We ran HSE06 hybrid DFT on the (100) surface of K2MnI5 in I4mm (4.2 Å film) and found that its E_vac − E_VBM is 6.46 eV.

We ran HSE06 hybrid DFT on the orthorhombic RbEr₂Cu₃S₅ (0 0 1) surface in Cmcm, No. 63 (terminated by half a plane of RbCuS, with S beneath, from the bulk band edges) (remark: 4f levels left out) and found that its E_vac − E_VBM is 4.52 eV.

We ran r²SCAN+rVV10 on the orthorhombic CoVO₄ (1 0 0) surface in Cmcm, No. 63 (8.1 Å thick) and found that its E_vac − E_VBM is 6.08 eV.

We ran HSE06 hybrid DFT on the B-type Dy₂O₃ (1 0 0) surface (terminated by half a plane of O, with DyO beneath, from the bulk band edges) (remark: 4f levels left out) and found that its E_vac − E_VBM is 7.26 eV.

We ran TM on a 2D form of monoclinic ordered W₀.₇₅Mo₀.₂₅S₂ in Pm, No. 6 (layer count 2) (remark: doubtful) and found that its E_vac − E_VBM is 5.39 eV.

We ran r2SCAN meta-GGA on a 2D form of GeBiSbTe₄ (remark: doubtful) and found that its E_vac − E_VBM is 5.32 eV.

When the (001) surface of Sr2InNbO6 in P21/c (ending in O over 2 Sr, from the bulk band edges) is calculated with r2SCAN meta-GGA, the E_vac − E_VBM is 4.51 eV.

We ran r2SCAN meta-GGA on the hexagonal NaBaTaReO₆ (101̄0) surface in P6₃mc, No. 186 and found that its E_vac − E_VBM is 3.34 eV.

We ran HSE06 hybrid DFT on the monoclinic CuAlTeSe (0 1 0) surface in Cc, No. 9 (AlTeSe-terminated, with Cu beneath, from the bulk band edges) and found that its E_vac − E_VBM is 5.64 eV.

We ran r2SCAN meta-GGA on the β-ZnMoO₄ (0 0 1) surface (O-terminated, with O and ZnMo beneath, from the bulk band edges) and found that its E_vac − E_VBM is 8.31 eV.

When the 2H-VTe₂ (0001) surface is calculated with r²SCAN+rVV10, the E_vac − E_VBM is 5.34 eV.

When the zircon-type ScAsO₄ (1 0 0) surface in I4₁/amd, No. 141 is calculated with r2SCAN meta-GGA, the E_vac − E_VBM is 8.03 eV.

When the cubic PbMg₇S₈ (1 1 0) surface in F4̄3m, No. 216 is calculated with r2SCAN meta-GGA, the E_vac − E_VBM is 5.43 eV.

When the monoclinic SrS₂ (0 1 0) surface in C2/c, No. 15 (9.0 Å thick) is calculated with GGA-PBEsol, the E_vac − E_VBM is 4.49 eV.

We ran r²SCAN+rVV10 on the (010) surface of Tl3PS4 in Pnma (ending in Tl over S, from the bulk band edges) and found that its E_vac − E_VBM is 5.09 eV.

When the zinc blende AlN (1 1 0) surface is calculated with r²SCAN+rVV10, the E_vac − E_VBM is 5.85 eV. In experiments on AlN (P63mc), the surface ionisation energy is 9.5 eV (air-exposed epitaxial film, unchanged after sputter and anneal, synchrotron ARUPS).

When the chalcopyrite GaAs₀.₅P₀.₅ (1 0 2) surface in I4̄2d, No. 122 (Ga₂AsP-terminated, with Ga₂AsP beneath, from the bulk band edges) is calculated with r2SCAN meta-GGA, the E_vac − E_VBM is 5.31 eV.

When a 2D form of ordered PbS₀.₅Se₀.₅ (biaxial strain ε_∥ = -1.6%) is calculated with HSEsol (remark: doubtful), the E_vac − E_VBM is 4.44 eV.

We ran r2SCAN meta-GGA on the (110) surface of Ba2TiGe2O8 in P4bm (ending in Ba over 2 O, from the bulk band edges) and found that its E_vac − E_VBM is 5.56 eV.

When the cubic Ba₂YbSbO₆ (1 1 0) surface in Fm3̄m, No. 225 (terminated by 2 O, with Ba₂YbSbO₂ beneath, from the bulk band edges) is calculated with r2SCAN meta-GGA, the E_vac − E_VBM is 5.70 eV.

We ran GGA-PBEsol on the orthorhombic CuHgSI (0 1 0) surface in Pna2₁, No. 33 (12.5 Å thick) and found that its E_vac − E_VBM is 5.13 eV.

When the orthorhombic ZnO (0 0 1) surface in Pnma, No. 62 (5.2 Å thick) is calculated with GGA-PBEsol, the E_vac − E_VBM is 5.38 eV. When ZnO (P63mc) is measured, the surface ionisation energy is 7.92 eV.

When the orthorhombic ordered Sr₀.₇₅Ca₀.₂₅B₂O₄ (0 1 0) surface in Pba2, No. 32 is calculated with r2SCAN meta-GGA, the E_vac − E_VBM is 6.22 eV.

We ran HSE06 hybrid DFT on the Heusler Ru₂CrGe (1 1 1) surface (terminated by half a plane of Ru, with Ge beneath, from the bulk band edges) and found that its E_vac − E_VBM is 4.00 eV.

We ran r2SCAN meta-GGA on the (0001) surface of Ba2CdB6O12 in R-3 (ending in Ba over 3 O, from the bulk band edges) and found that its E_vac − E_VBM is 5.54 eV.

When the monoclinic Mg₂CdSe₃ (0 1 0) surface in Cc, No. 9 (MgCdSe₂-terminated, with Mg₂Se₂ beneath, from the bulk band edges) is calculated with HSE06 hybrid DFT, the E_vac − E_VBM is 6.79 eV.

When the (110) surface of MgHfPt2Bi2 in I-42d (4.6 Å film) is calculated with r2SCAN meta-GGA, the E_vac − E_VBM is 4.08 eV.

We ran HSE06 hybrid DFT on the cubic K₂SiF₆ (1 1 0) surface (terminated by 2 F, with K₂SiF₂ beneath, from the bulk band edges) and found that its E_vac − E_VBM is 10.26 eV.

We ran HSE06 hybrid DFT on the monoclinic CoB₂S₄O₁₆ (1 0 2̄) surface in P2₁/c, No. 14 (terminated by half a plane of O, with half a plane of O and S beneath, from the bulk band edges) and found that its E_vac − E_VBM is 9.74 eV.

When the (110) surface of Y3ScO6 in Ia-3 (ending in YO3 over 2 Y, from the bulk band edges) is calculated with r2SCAN meta-GGA, the E_vac − E_VBM is 4.81 eV.

When the orthorhombic Ta₃N₅ (0 0 1) surface in Cmcm, No. 63 (terminated by half a plane of TaN, with N beneath, from the bulk band edges) is calculated with HSE06 hybrid DFT, the E_vac − E_VBM is 5.86 eV. In the lab, Ta3N5 (orthorhombic, Cmcm) shows a surface ionisation energy of 6.2 eV (nanostructure, UPS).

We ran r2SCAN meta-GGA on the monoclinic Ca₂ScRuO₆ (1 1 1) surface in P2₁/c, No. 14 and found that its E_vac − E_VBM is 5.81 eV.